Calculated properties

r²SCAN run on In3RuSc2 (P6_3/mmc) finished: bare intraband plasma frequency ħω_p = 2.12 eV, lowest plasmon excitation energy = 13.57 eV, solar absorptance α_s (opaque) = 45 %, luminous transmittance T_lum for a 10 nm thin film = 23 %, spectral width of the hyperbolic regime = 0.00 eV, absorptive part ε_2 of the interband dielectric function averaged from 800 to 2500 nm = 34
r²SCAN shifted to the HSE06 gap run on Au2MgF12 (C2/c) finished: long-wavelength index of refraction = 1.76, ε_inf = 3.10, n at 589 nm = 1.80, birefringence in the long-wavelength limit = 0.010, refractive-index anisotropy at 589 nm = 0.009, Abbe number = 25
GGA-PBEsol run on Nb2WTaSi4As4 (I4mm) (remark: without LO-TO splitting) finished: highest phonon wavenumber at q = 0 (without LO–TO splitting) = 489 cm^-1
r²SCAN+U run on UK2I2Cl4 (C2/m) finished: hole effective mass m_h* at 21° from the (001) normal = 2.0 m0, hole mass along the b-axis = 3.1 m0, effective mass of holes in the [10−1] direction = 7.9 m0
r²SCAN run on SnAu3Ba (I4mm) finished: PDOS(E_F) of barium 5d orbitals per eV per atom of Ba = 0.56, PDOS(E_F) of gold 5d orbitals per eV per atom of Au = 0.11, PDOS(E_F) of tin 5s orbitals per eV per atom of Sn = 0.096, PDOS(E_F) of tin 5p orbitals per eV per atom of Sn = 0.82
r²SCAN+rVV10 run on ZnPd3In2 (P4/mmm) finished: cell volume per atom = 16.0 Å³ per atom
r²SCAN+rVV10 run on Hf0.762W0.238Se2 (P-3m1), random alloy finished: formation enthalpy = -1.23 eV per atom
r²SCAN run on K2SnSi3O9 (P63/m) finished: K 3p orbital occupancy per atom = 6.0, occupied K 3p band center relative to the valence band maximum = -11.38 eV, Sn 5s orbital occupancy per atom = 0.6, occupied Sn 5s band center relative to the valence band maximum = -7.02 eV, Sn 5p orbital occupancy per atom = 0.9, occupied Sn 5p band center relative to the valence band maximum = -4.36 eV
r²SCAN run on Ag2ZnPbTe4 (I-42m), at 4 GPa finished: cell volume per atom = 30.5 Å³ per atom
BEEF-vdW run on orthorhombic OsB2 (Pmmn) finished: cell volume per atom = 9.3 Å³ per atom; vs expt.: volume 9.14 Å³/atom (diffraction)
r²SCAN run on Ir5Zn2GaB2 (P4/mbm) finished: electric field gradient V_zz at Zn = -2.05 ×10²¹ V/m², asymmetry parameter of the electric field gradient at Zn = 0.66, Zn quadrupolar coupling constant C_Q (absolute value) = 6.05 MHz, maximum zinc nuclear quadrupole resonance (NQR) frequency = 1.69 MHz, electric field gradient V_zz at Ga = 4.14 ×10²¹ V/m², asymmetry parameter of the electric field gradient at Ga = 0.00
Boltzmann equation in r²SCAN run on ULu2O6 (P2/c), temperature: 300 finished: Tr(κ_L)/3 at 300 K from DFT (r2SCAN) and the Boltzmann transport equation = 4.10 W/m·K, lattice thermal conductivity along the least conductive direction at 300 K (BTE, r2SCAN) = 3.58 W/m·K, ratio of κ_L in the most conductive direction to that in the least conductive at 300 K (Boltzmann transport, r²SCAN) = 1.36, mean relative spectral width of the phonon modes at 300 K from Boltzmann transport theory at the r²SCAN level = 3.83 %
r²SCAN run on AmYN2 (R-3m) finished: mean Y Bader volume = 13.2 Å^3, mean Am Bader volume = 17.7 Å^3, mean N Bader volume = 14.7 Å^3
r²SCAN run on Cu3Ca2Si (R-3m) finished: Cu quadrupolar coupling constant C_Q (absolute value) = 13.8 MHz, maximum copper nuclear quadrupole resonance (NQR) frequency = 6.89 MHz, electric field gradient V_zz at Si = 3.03 ×10²¹ V/m², asymmetry parameter of the electric field gradient at Si = 0.00
r²SCAN+rVV10 run on ZrSe3 (P21/m) finished: G = 23 GPa, elastic modulus = 56 GPa
r²SCAN with HSE06 band edges run on In2CuPS2 (I-4m2), holmium atom occupying an indium lattice site (Ho_In), at the chemical potential limit most favorable to the defect finished: energy of defect formation with the Fermi level at the gap centre = 1.44 eV